Calculated properties

Formula & Symmetry & Case & lab value & Method & V/N [A^3/atom] \\
\hline
CdGaSbTe & Pmn2_1, orthorhombic & - & - & HSE & 32 \\
AsSeBr & P21/m & - & - & rVV10 & 27 \\
V3FeRu2 & P4/mmm, tetragonal & - & - & r²SCAN & 13 \\
Ca3Ag3Zn & C2/m, monoclinic & - & - & r²SCAN & 25 \\
CdI2-type silicon disulfide & - & - & SiS2 (I-42d): volume = 21.34 Å³/atom (diffraction) & r2SCAN+rVV10 & 18 \\
Ti4Ga3 & P63/m & - & - & r²SCAN & 16 \\
Ti3Nb2Ga & P-3m1, trigonal & - & - & r²SCAN & 17 \\
Ca4Pb6As6O24BrCl & P-3, trigonal & - & - & HSE & 16 \\
PbSnBrCl3 & Cmcm & - & - & r2SCAN+rVV10 & 35 \\
AgAuAl & Amm2, orthorhombic & - & - & r²SCAN & 16 \\
Ir8Ni & I4/mmm, tetragonal & at 15 GPa & - & r²SCAN & 13 \\
Rb4MgCr3Cl12 & Im-3, cubic & - & - & r2SCAN+rVV10 & 24 \\
HfGe2SiO8 & Cmmm, orthorhombic & - & - & MACE-MPA-0 (machine-learned potential) & 10 \\
BiGaO4 & P2/c, monoclinic & - & - & HSE & 11 \\
Zn2TeCl2 & C2/m, monoclinic & - & - & HSE06+D3(BJ) & 23 \\
Pt5Ni3 & Cmmm, orthorhombic & - & - & GGA-PBEsol & 13 \\
SrNi2Cu & R-3m & - & - & r²SCAN & 19 \\
Zn4OS3 & P-43m, cubic & - & - & r²SCAN & 17 \\
MgPtIn & F-43m, cubic & - & - & optPBE-vdW & 22 \\
NiTeSe4 & C2/m & - & - & r2SCAN+rVV10 & 23 \\
uranium sesquioxide & P-3m1, trigonal & - & - & r2SCAN+U & 16 \\
Li2BaTiO4 & I-42m, tetragonal & - & - & PBEsol+D3(BJ) & 13 \\
Cs3RbS2 & P-4m2 & at 0.5 GPa & - & mBEEF & 44 \\
Na3Mg2TcO6 & C2/m, monoclinic & - & - & r²SCAN & 11 \\